DFT results

Q: What does r²SCAN give for the (110) surface of NaLiPtSn in F-43m?
A: The surface energy is 0.55 J/m².

Q: What does GGA-PBE give for Cr3Ga in Pm-3n?
A: The volume is 12.1 Å³ per atom.
Measurements on it find a volume of 12.58 Å³/atom (diffraction).

Q: What does r2SCAN+rVV10 give for AgAuSe3 in P21/m (remark: the crystal is unstable)?
A: The energy given off on taking up O2 is 2.76 eV per molecule.

Q: What does r2SCAN+U give for KVO2 in I-42d?
A: The calculated band gap is 0.63 eV.

Task: estimate the r2SCAN+rVV10 result for Rb6K2Pd3Sb8 in C2/m.
Answer: calculated band gap 0.00 eV

Q: What does r2SCAN+rVV10 give for BN in P-6m2?
A: The calculated band gap is 4.89 eV.
In the lab, it shows an optical gap of 6.04 eV (deep-UV cryogenic micro-photoluminescence of the exciton).

Task: estimate the r2SCAN+U result for MgNiO2 in R-3m.
Answer: net moment 0.00 μB per atom

Task: estimate the r2SCAN+rVV10 result for CaAl2Si2-type BaCd2As2.
Answer: volume 27.2 Å³ per atom